formula  symmetry  case  functional  remark  result  experiment
Cs3AuSe2  R-3c, rhombohedral  -  DFT-PBEsol  -  ΔH_f -0.96 eV per atom  -
La3SnSe3  P4/nmm, tetragonal  -  r2SCAN+rVV10  -  density 6.44 g/cm^3; formation energy ΔE_cp relative to the most competing phases -7 meV atom⁻¹  -
In2BAs3  Cm, monoclinic  -  DFT-PBEsol  -  density of states within about 0.4 eV of the Fermi energy 0.050 states/eV per atom  -
Hf2CP  R3m, rhombohedral  -  DFT-PBEsol  -  lowest zone-center optical phonon frequency (negative if imaginary) 54.47 cm⁻¹  -
YAgO2  P6_3/mmc, hexagonal  -  DFT (r2SCAN)  -  net spin moment 0.00 μB per atom  -
Ca/MgS(2 ML)/InP(110)  -  -  Ours   (LDA)  -  electron injection barrier 0.152 eV; work of separation 1.26 J/m²; Schottky pinning parameter S 0.44  -
Bi2Cd2S3I4  P-3m1  -  r2SCAN+D4  -  net spin moment 0.00 μB per atom  -
Hf2TiNbGe2  P4_2/mmc, tetragonal  -  linear response in PBEsol  -  electron-phonon coupling constant 0.47  -
NiCl3  R-3, rhombohedral  -  r2SCAN+rVV10  the magnetic order is undecided  net spin moment 0.00 μB per atom  -
CuAuH2Se2  P2/c, monoclinic  -  r2SCAN, of the electrons alone  -  optical birefringence 0.494; n 2.650  -
rhombohedral Sb2Se3  R-3m, rhombohedral  -  TASK  -  computed bandgap 0.30 eV  Sb2Se3 (orthorhombic, Pnma): band gap 1.2 eV (0 K, approximate)
Ag2U2O7  Imma, orthorhombic  -  DFT (r2SCAN)  -  net spin moment 0.00 μB per atom  -
ThHgAsP  P3m1, trigonal  -  hybrid DFT (HSE06)  -  computed bandgap 1.54 eV  -
MoSeS  P6_3mc, hexagonal  -  DD-r2SCANH with spin-orbit coupling  -  DD-r²SCANH direct–fundamental gap difference E_g,dir − E_g 1.03 eV  -
Pb5Re2O12  P-1, triclinic  -  r2SCAN+rVV10  -  static k value 15.5  -
cubic perovskite RbTaO3  -  -  hybrid DFT (HSE06)  -  computed direct gap E_g^dir 3.93 eV; density 8.00 g/cm^3; formation energy ΔE_cp relative to the most competing phases 63 meV atom⁻¹  -
Li3CuBr3Cl  P3m1, trigonal  -  a switching path (energies and Berry phases in r2SCAN+rVV10)  -  intrinsic ferroelectric switching field E_sw 20.2 MV/cm  -
Eu2O2(SO4)  I-42m, tetragonal  -  DFT (r2SCAN)  -  volume 13.4 Å3/atom  Eu2O2(SO4) (C2/c): volume 12.36 Å³/atom (diffraction)
PdV2Br6  P-31m, trigonal  -  r2SCAN+U+rVV10  -  maximum magnetic moment on an individual atom 2.55 μ_B; μ_0M_s 0.00 T  -
Li5Fe2O8  P2  -  r2SCAN+U  -  density 3.40 g/cm^3  -
ZrCu2Zn  Fm-3m  -  DFT (r2SCAN)  -  density 8.06 g/cm^3; formation energy ΔE_cp relative to the most competing phases -19 meV atom⁻¹; E_coh per atom 3.99 eV per atom; total density of states (TDOS) at E_F 0.31 per eV per atom  -
bromargyrite (AgBr)  -  -  DFT-PBEsol  -  volume 22.8 Å3/atom  volume 24.04 Å³/atom (diffraction)
GaAlN2  P3m1, trigonal  -  PET-OMAD-S (machine-learned potential)  -  lattice thermal conductivity at 300 K, averaged over x, y and z 165.5 W/(m·K); basal-plane (⊥ c) lattice thermal conductivity at T = 300 K 189.8 W/(m·K); lattice thermal conductivity κ_L along c at 300 K 116.9 W/(m·K); isotropic average of the lattice thermal conductivity tensor at 300 K in the absence of isotopic disorder 177.8 W/(m·K)  -
ZrPtSi(010)  Pnma, orthorhombic  t_film = 3.9 Å  DFT-PBEsol  -  workfunction 4.36 eV  -